Compound, Space group, System, Functional, Remark, Result, experiment
PbTiO2Te, I4mm, at 5 GPa, DFT (PBEsol), -, cell volume per atom 16.4 Å³ per atom, -
Li2LaCu2Si2, R-3m, -, r2SCAN meta-GGA, -, heat of formation -0.44 eV/atom, -
SrZn2As2, P-3m1, on the lattice of SrZn2Sb2, DFT (PBE), -, c44 16.44 GPa; Poisson's ratio νH in the Hill approximation 0.139; vL (polycrystal) 3.214 km s⁻¹; vt (polycrystal) 2.081 km s⁻¹; elastic Debye temperature θD 224.6 K, -
trigonal WVSeSTe2, P3m1, "SL with (m, n) = (2, 2)", DFT-LDA, -, theoretical bandgap 0.00 eV, -
CsCl-type LaZn, Pm-3m, -, r2SCAN meta-GGA, -, cell volume per atom 26.4 Å³ per atom, volume = 26.37 Å³/atom (diffraction)
WGeSi, I4mm, -, r2SCAN meta-GGA, doubtful: it includes the strain energy of another functional's geometry, heat of formation -0.07 eV/atom, -
Li2MgSnTe4, I-4, -, r2SCAN meta-GGA, -, calculated density 4.18 g/cm3; energy above the lowest-energy combination of other phases -13 meV atom⁻¹; E_coh 2.95 eV/atom, -
tetragonal CaFe12 intermetallic, I4/mmm, -, r2SCAN meta-GGA, -, largest local moment 2.92 μB; net magnetization 2.11 T; Fermi-level spin polarization magnitude 66 %; ferromagnetic stabilization energy relative to the lowest competing magnetic order 155 meV per magnetic atom, -
GaBP2, P-4m2, -, PET-OMat-S (machine-learned potential), -, frequency of the lowest Γ-point optical mode (negative values denote imaginary frequencies) 171.9 cm^-1; Tr(κL)/3 at 300 K 70.54 W m-1 K-1; lattice contribution to the thermal conductivity normal to the c axis at 300 K 77.25 W m-1 K-1; κph ∥ c at 300 K 57.12 W m-1 K-1; mean κ_lat of the monoisotopic crystal at T = 300 K 76.84 W m-1 K-1, -
tetragonal TiSi (titanium monosilicide), P4/mmm, -, r2SCAN meta-GGA, -, heat of formation -0.52 eV/atom, TiSi (Pnma): formation enthalpy = -145 kJ/mol (direct reaction calorimetry)
monoclinic Ni3In2Sb2 (nickel indium antimonide), Cm, -1.5% (010) biaxial strain, DFT (PBE), -, maximum first-shell bond length around nickel 2.874 Å; (010) out-of-plane strain 1.558 %, -
B2 ruthenium aluminide, Pm-3m, uniaxial strain ∥ [110]: +0.8%, SevenNet-l3i5 (machine-learned potential), -, strain energy Es 0.420 meV atom⁻¹; σ_uniaxial (tensile > 0) 1.230 GPa, -